We ran DFT (r2SCAN) on Ag₄IrSc₅ in P4/mmm and found that its electron occupation of the 3d subshell per scandium atom is 1.8, its scandium 3d band centre (filled states only, Fermi level at zero) is -2.07 eV, its electron occupation of the 5d subshell per iridium atom is 8.2, its iridium 5d band centre (filled states only, Fermi level at zero) is -3.08 eV, its electron occupation of the 4d subshell per silver atom is 9.7 and its silver 4d band centre (filled states only, Fermi level at zero) is -5.38 eV.
We ran AM05 on CuSrP in P6₃/mmc (constrained to the BaCuP lattice) and found that its density of states N(E) averaged over approximately EF ± 0.2 eV is 0.176 states/eV per atom.
We ran hybrid DFT (HSE06) on cristobalite-type BPO4 in I-4 and found that its theoretical energy gap is 9.48 eV.
We ran DFT (r2SCAN) on a Ge dopant on an Al site complexed with a Ge dopant on an Al site in wurtzite aluminum nitride in P6₃mc and found that its (+2/0) level relative to the valence band maximum is 3.52 eV.
When RuNiNb in Amm2 is calculated with DFT (r2SCAN), the shear modulus is 93.3 GPa, the tensile modulus is 248 GPa, the Poisson's ratio σ is 0.33, the density is 10 g/cm3, the bulk modulus is 244 GPa and the universal anisotropy index A^U is 0.46.
We ran DFT (r2SCAN) on Pt₅Ba in P6/mmm and found that its electron occupation of the 5p subshell per barium atom is 6.0, its barium 5p band centre (filled states only, Fermi level at zero) is -12.53 eV, its electron occupation of the 5d subshell per platinum atom is 9.0 and its platinum 5d band centre (filled states only, Fermi level at zero) is -2.98 eV.
We ran hybrid DFT (HSE06) on B₂NP in Pmn2₁ (strained +1.8% in shear between [100] and [010]) and found that its theoretical minimum vertical band gap is 1.550 eV.
When CoMn₂Ge in P4/mmm is calculated with DFT (r2SCAN), the bare Drude plasma energy is 5.04 eV, the minimum unscreened plasma energy over polarizations is 4.81 eV, the ħω of the lowest plasmon is 17.67 eV, the fraction of incident sunlight absorbed by an opaque specimen is 44 %, the T_vis of a 10 nm film is 28 % and the hyperbolic bandwidth is 0.00 eV.
When TcNpCaO₆ in P-31c is calculated with DFT (r2SCAN), the m* of holes parallel to the (001) plane is 2.2 m_0 and the hole effective mass along the c axis is 3.5 m_0.
When Ga₂AuMg₆ in P-62m is calculated with DFT (r2SCAN), the enthalpy of formation is -0.28 eV/atom.
When neodymium iridate in Fd-3m is calculated with hybrid DFT (HSE06) (remark: 4f levels left out), the theoretical energy gap is 0.00 eV. In the lab, Nd2Ir2O7 (Fd-3m) shows a band gap of 0.04 eV (pyrochlore, 5 K, optical conductivity).
We ran DFT (r2SCAN) on AlZrSc₂O in P4/mmm and found that its Vzz at the Sc nucleus is 3.82 ×10²¹ V/m², its scandium electric field gradient (EFG) asymmetry parameter is 0.71, its magnitude of the Sc quadrupole coupling constant is 20.3 MHz, its highest pure quadrupole resonance frequency of scandium is 4.12 MHz, its Vzz at the Zr nucleus is -0.84 ×10²¹ V/m² and its zirconium electric field gradient (EFG) asymmetry parameter is 0.00.
When SnSc₆Si₂Se₃ in C2/m is calculated with DFT (r2SCAN), the N_3d(EF) of Sc in states/(eV·Sc atom) is 0.31, the N_5s(EF) of Sn in states/(eV·Sn atom) is 0.001, the N_5p(EF) of Sn in states/(eV·Sn atom) is 0.36, the N_3p(EF) of Si in states/(eV·Si atom) is 0.15 and the N_4p(EF) of Se in states/(eV·Se atom) is 0.044.
We ran DFT (r2SCAN) on magnesium orthotellurate in R-3 (evaluated at temperature T = 300 K) and found that its upper cut-off frequency enclosing 50% of the integrated spectral thermal conductivity κ(ω) is 82 1/cm and its upper cut-off frequency enclosing 90% of the integrated spectral thermal conductivity κ(ω) is 176 1/cm.
When La₃NOS₂ in C2/m is calculated with DFT (PBEsol), the Debye characteristic temperature from elastic data is 302.0 K.
When PtZr₂Hf in P4/mmm is calculated with DFT (r2SCAN), the electron occupation of the 5d subshell per hafnium atom is 3.1, the hafnium 5d band centre (filled states only, Fermi level at zero) is -1.30 eV, the electron occupation of the 4d subshell per zirconium atom is 3.1, the zirconium 4d band centre (filled states only, Fermi level at zero) is -1.99 eV, the electron occupation of the 5d subshell per platinum atom is 8.9 and the platinum 5d band centre (filled states only, Fermi level at zero) is -4.05 eV.